Compound, Symmetry, Method, Remark, ΔH_f [eV atom⁻¹], experiment
CuZnAs, "P6_3mc, No. 186", r2SCAN, -, -0.1, -
ordered CaAl1.5Ga2.5, "P2, No. 3", PET-OMAD-S (machine-learned potential), -, -0.3, -
Ag3O4, "P2_1/c, No. 14", r2SCAN, -, -0.1, -
SrZr2O5, Cmmm, r2SCAN, -, -3.6, -
AcCuIrO5, "P-1, No. 2", r2SCAN, -, -1.8, -
GdScO3, Imma, r2SCAN, -, -3.7, -
Ba8PdZn2, C2/m, r2SCAN+rVV10, -, -0.1, -
NaBaBO3, C2/m, r2SCAN, -, -2.7, -
FeZn2Al6, "P-62m, No. 189", PET-OMat-S (machine-learned potential), -, -0.1, -
Ba8IrPtAu2, "P2/m, No. 10", r2SCAN, -, -0.5, -
Nb2Ni2Zn, "P4/mbm, No. 127", r2SCAN, -, -0.2, -
Ti3HgC2, "P6_3/mmc, No. 194", r2SCAN, -, -0.8, -
PdGe, F-43m, HSE06, -, 0.0, -
Al4PAsSb2, "Amm2, No. 38", PBEsol, -, -0.3, -
Bi3InO7, "C222_1, No. 20", r2SCAN, -, -1.2, -
MoTc2Si, "Ama2, No. 40", r2SCAN, -, -0.2, -
Zr4SnC2P, "P-6m2, No. 187", r2SCAN, -, -1.1, -
MnNi4Si6, "I-42m, No. 121", r2SCAN+rVV10, doubtful: it includes the strain energy of another functional's geometry, -0.2, -
Ta4Nb4W, "I4/mmm, No. 139", r2SCAN, -, 0.0, -
Rb2NaAlH6, "Fm-3m, No. 225", r2SCAN, -, -0.3, -
α-Bi2SeO5, "Aem2, No. 39", r2SCAN+D3(BJ), -, -1.2, "formation enthalpy = -884.5 kJ/mol, or -1.146 eV/atom (298.15 K, determinations scatter widely, none recommended, decomposition vapour pressure)"
Zr3GaCN, P-3m1, r2SCAN, -, -1.2, -
K6SrCl8, "Fm-3m, No. 225", r2SCAN+rVV10, -, -2.4, -
ZrTa3C4, R-3m, r2SCAN, -, -0.8, -
CoNi2Rh, "I4/mmm, No. 139", r2SCAN, -, 0.0, -
ZrMnGe, Pnma, r2SCAN, -, -0.7, -
Sr2YBiO6, "Fm-3m, No. 225", r2SCAN, -, -2.6, -
GdPo, P-6m2, r2SCAN+rVV10, -, -1.3, -
SrGe, "Cmcm, No. 63", r2SCAN, -, -0.7, -
Zr2TaNi, "P4/mmm, No. 123", r2SCAN, -, -0.1, -
rhombohedral SbI3, "R-3, No. 148", OFR2, -, -0.3, "formation enthalpy = -100 kJ/mol, or -0.26 eV per atom (at 298 K)"
TaMo2O6, "P4_2nm, No. 102", r2SCAN+U, -, -2.5, -